| crystal | space group | case | method | result | expt. |
|---|---|---|---|---|---|
| Ca26 Cr1 S27 | I4/mmm | - | harmonic phonons (r2SCAN, with PBEsol+U's Born charges) | zero-point energy by r2SCAN 37.2 meV per atom; vibrational entropy at 298 K by r2SCAN 1523 J/(mol K); harmonic heat capacity at 298 K by r2SCAN 1242 J/(mol K) | - |
| Ca1 I3 Rb1 | R-3c | temperature: 300 | self-consistent phonons (a learned potential corrected by PBEsol, on DFT's structure as the potential relaxed it when warm) | vibrational entropy at 300 K by SCPH in a potential corrected to PBEsol 284.0 J/(mol K) | - |
| Rh1 Y3 | Pnma | - | a learned potential, quasi-harmonic to first order, at constant pressure, on a structure that the potential relaxed and DFT didn't | heat capacity at constant pressure at 300 K by a learned potential 98.4 J/(mol K) | - |
| beta-PbF₂ | - | - | PET-OMAD-S (machine-learned potential) | mean linear thermal expansion coefficient at 300 K 34.60 10⁻⁶/K; mean Grüneisen parameter at 300 K 3.127; heat capacity at constant pressure at 300 K 78.09 J/(mol K); entropy at 298.15 K 114.48 J/(mol K) | linear thermal expansion coefficient = 29 10⁻⁶/K (β, 300 K), Grüneisen parameter = 0.8 (fluorite, low-temperature limit), heat capacity = 73.8 J/(mol K) (cubic, 282 K), standard entropy = 114.4 J/(mol K) (beta, 298.15 K) |
| Be1 F6 Ni1 | R-3 | - | r2SCAN+U, harmonic | ratio of the lowest phonon gap's upper edge to its lower (1 if there is no gap) by r2SCAN+U 1; zero-point energy by r2SCAN+U 67.1 meV per atom; vibrational entropy at 298 K by r2SCAN+U 138.4 J/(mol K) | - |
| Cs1 H1 O5 Ta2 | I4₁md | - | a learned potential, harmonic, at constant volume, on a structure that the potential relaxed and DFT didn't | harmonic heat capacity at 298 K by a learned potential 162.0 J/(mol K) | - |
| Hg1 Sr1 | Pm-3m | - | PBEsol | mean linear thermal expansion coefficient at 300 K 23.14 10⁻⁶/K; mean Grüneisen parameter at 300 K 1.691; heat capacity at constant pressure at 300 K 51.98 J/(mol K); entropy at 298.15 K 109.44 J/(mol K) | - |
| marcasite-type RuTe₂ | Pnnm | - | r2SCAN+rVV10, harmonic | ratio of the lowest phonon gap's upper edge to its lower (1 if there is no gap) by r2SCAN 1; zero-point energy by r2SCAN 31.2 meV per atom; vibrational entropy at 298 K by r2SCAN 97.2 J/(mol K) | RuTe2 (Pa-3): standard entropy = 94.95 J/(mol K) (powder, 298.15 K, adiabatic calorimetry) |
| 3C-SiC | F-43m | at 2 GPa | PBE | mean linear thermal expansion coefficient at 300 K 2.369 10⁻⁶/K; mean Grüneisen parameter at 300 K 0.719; heat capacity at constant pressure at 300 K 27.34 J/(mol K); entropy at 298.15 K 17.080 J/(mol K) | SiC (cubic, F-43m) at ambient pressure: linear thermal expansion coefficient = 4.8 10⁻⁶/K (single crystal, whisker); SiC (cubic, beta, F-43m) at ambient pressure: standard entropy = 16.61 J/(mol K) (298.15 K); SiC (phase not stated) at ambient pressure: Grüneisen parameter = 0.76 (high-temperature value, thermal expansion); SiC (β, F-43m) at ambient pressure: heat capacity = 26.8 J/(mol K) (298.15 K) |
| gamma-MoC | P-6m2 | - | PET-OMAD-S (machine-learned potential) | lowest optical phonon at the zone centre (negative if imaginary) 579.9 cm⁻¹; mean linear thermal expansion coefficient at 300 K 4.550 10⁻⁶/K; thermal expansion coefficient across the c axis at 300 K 4.340 10⁻⁶/K; thermal expansion coefficient along the c axis at 300 K 4.971 10⁻⁶/K; mean Grüneisen parameter at 300 K 1.508; heat capacity at constant pressure at 300 K 35.70 J/(mol K) | MoC (hexagonal): linear thermal expansion coefficient = 5.76 10⁻⁶/K; MoC (phase not stated): linear thermal expansion coefficient = 5.67 10⁻⁶/K (298 to 1273 K), heat capacity = 30.9 J/(mol K) (298.15 K) |
| wolframite-type ScTaO₄ | - | - | PET-MAD corrected by r2SCAN, by thermodynamic integration | melting point 2037 K; heat of fusion by a potential corrected by DFT 127.2 kJ/mol; change of volume on melting by a potential corrected by DFT 11.6 % | melting point = 2300 °C, or 2573 K |
| AgCuI2 | P-4m2 | temperature: 300 | PET-OMAD, anharmonic (SCPH), at 300 K (on a structure that the potential relaxed and DFT didn't) | volume at 300 K by SCPH in a learned potential 30.19 Å³ per atom; vibrational entropy at 300 K by SCPH in a learned potential 198.4 J/(mol K) | - |
| C1 N2 Ni1 | P6₃/mmc | - | harmonic phonons (r2SCAN, with PBE+U's Born charges) | ratio of the lowest phonon gap's upper edge to its lower (1 if there is no gap) by r2SCAN 1.51; zero-point energy by r2SCAN 105.6 meV per atom; vibrational entropy at 298 K by r2SCAN 61.6 J/(mol K); harmonic heat capacity at 298 K by r2SCAN 65.6 J/(mol K) | - |
| Ge3 Ni2 Ta5 | P2₁/m | - | PET-MAD, harmonic (on a structure that the potential relaxed and DFT didn't) | ratio of the lowest phonon gap's upper edge to its lower (1 if there is no gap) by a learned potential 1.06; zero-point energy by a learned potential 31.1 meV per atom; vibrational entropy at 298 K by a learned potential 334 J/(mol K); harmonic heat capacity at 298 K by a learned potential 234 J/(mol K) | - |
| Cr1 Cu1 F6 | R-3 | - | harmonic phonons (r2SCAN+U, with PBE+U's Born charges) | ratio of the lowest phonon gap's upper edge to its lower (1 if there is no gap) by r2SCAN+U 1; zero-point energy by r2SCAN+U 58.7 meV per atom; vibrational entropy at 298 K by r2SCAN+U 160.0 J/(mol K); harmonic heat capacity at 298 K by r2SCAN+U 161.6 J/(mol K) | - |
| Ge1 Mg1 Ru1 | P4/nmm | - | PET-OMAD, harmonic (on a structure that the potential relaxed and DFT didn't) | ratio of the lowest phonon gap's upper edge to its lower (1 if there is no gap) by a learned potential 1; zero-point energy by a learned potential 34.8 meV per atom; vibrational entropy at 298 K by a learned potential 90.6 J/(mol K); harmonic heat capacity at 298 K by a learned potential 69.6 J/(mol K) | - |